SrLa$_{4}$ON$_{4}$ (I4/m) by r²SCAN -> hole effective mass m$_{h}$* in the (001) plane 7.2 m_0, hole effective mass along c 0.36 m_0
LiAlS$_{3}$O$_{6}$Cl$_{4}$ (Pnma) by r2SCAN+rVV10 -> hole mass along the a-axis 7.2 m_0, m$_{h}$* along b 18 m_0, hole effective mass along c 33 m_0
SbS$_{2}$ (C2/m) by r2SCAN+rVV10 -> hole mass 4° off the a-axis 0.48 m_0, m$_{h}$* along b 0.64 m_0, hole mass 4° off the ab-plane normal 1.2 m_0
Bi2(AsO5)(OH) (Cm) by r²SCAN -> hole mass along the a-axis 0.80 m_0, m$_{h}$* along b 0.99 m_0, out-of-plane hole effective mass (⊥ ab) 2.8 m_0
Cs$_{2}$Rb$_{2}$RhO$_{4}$ (C2/m) by r²SCAN -> m$_{h}$* along b 11 m_0, hole mass 12° off [101] 22 m_0
Cs3TlSe3 (C2/m) by r2SCAN+rVV10 -> hole mass 3° off [101] 1.8 m_0, m$_{h}$* along b 6.3 m_0, hole mass 10° off [10−1] 6.5 m_0
NaBeScTe$_{3}$ (Cmcm) by r2SCAN+rVV10 -> hole mass along the a-axis 0.15 m_0, hole effective mass along c 1.4 m_0, m$_{h}$* along b 3.3 m_0
Bi6O5F8 (P1) by r²SCAN -> hole mass along the a-axis 5.9 m_0, hole effective mass m$_{h}$* at 14° from [010] 34 m_0
RbDy$_{2}$Cl$_{7}$ (Pnma) by r2SCAN+rVV10 -> m$_{h}$* along b 1.3 m_0, hole effective mass along c 20 m_0, hole mass along the a-axis 45 m_0
V$_{3}$IBr$_{7}$ (Cm) by r2SCAN+U+rVV10 -> hole mass along the a-axis 4.6 m_0, m$_{h}$* along b 9.8 m_0
K$_{3}$TiBr$_{6}$ (P2$_{1}$/c) by r2SCAN+U+rVV10 -> m$_{h}$* along b 5.7 m_0
ordered Ba$_{0.5}$Sr$_{0.5}$CuSeF (P4mm) by r²SCAN -> hole effective mass m$_{h}$* in the (001) plane 0.70 m_0
Rb$_{2}$Cd(SeO$_{3}$)$_{2}$ (R-3m) by r²SCAN -> hole effective mass m$_{h}$* in the (001) plane 8.4 m_0
LaSc$_{3}$Se$_{6}$ (P2$_{1}$/m) by r²SCAN -> hole mass 5° off [10−1] 0.25 m_0, m$_{h}$* along b 0.84 m_0, hole mass 6° off [101] 1.1 m_0
Rb2Pm2NpS6 (C2/m) by r2SCAN+rVV10 -> m$_{h}$* along b 2.8 m_0, hole mass along the a-axis 8.0 m_0
C12H8FN2O2V (P-1) by r2SCAN+rVV10 -> hole mass 5° off the a-axis 3.9 m_0, hole mass 7° off [01−1] 8.1 m_0, hole mass 22° off [011] 19 m_0
TmMoO$_{4}$Cl (C2/m) by r²SCAN -> hole effective mass along c 0.55 m_0
CsTaMoO6 (Imma) by r²SCAN -> m$_{h}$* along b 1.4 m_0, hole effective mass along c 2.6 m_0, hole mass along the a-axis 4.6 m_0
Bi4Te3S3 (R3m) by r2SCAN+rVV10 -> hole effective mass m$_{h}$* in the (001) plane 0.65 m_0, hole effective mass along c 3.5 m_0
WSe$_{2}$ (P-6m2) by r2SCAN+rVV10 -> hole effective mass m$_{h}$* in the (001) plane 1.1 m_0, hole effective mass along c 0.87 m_0; vs experiment: WSe2 (1H monolayer, P63/mmc): hole mass 0.42 m_e (monolayer, doped, scanning SET compressibility); WSe2 (single layer, P63/mmc): hole mass 0.54 m_e (monolayer, film, ARPES)
CaCuPuSe3 (Cmcm) by r²SCAN -> hole effective mass along c 0.56 m_0, hole mass along the a-axis 1.4 m_0, m$_{h}$* along b 6.8 m_0
LiAcPuO5 (C2/c) by r²SCAN -> m$_{h}$* along b 33 m_0
NaBC$_{6}$H$_{3}$F$_{5}$ (P2$_{1}$) by r2SCAN+rVV10 -> valence-band hole effective mass at an angle of 2° to the reciprocal axis a* 1.9 m_0, m$_{h}$* along b 12 m_0, hole mass 2° off the c-axis 15 m_0
C$_{12}$H$_{12}$N$_{4}$S$_{2}$ (P2$_{1}$/c) by r2SCAN+rVV10 -> valence-band hole effective mass at an angle of 20° to the reciprocal axis a* 2.4 m_0, m$_{h}$* along b 2.5 m_0, hole mass 7° off [10−1] 11 m_0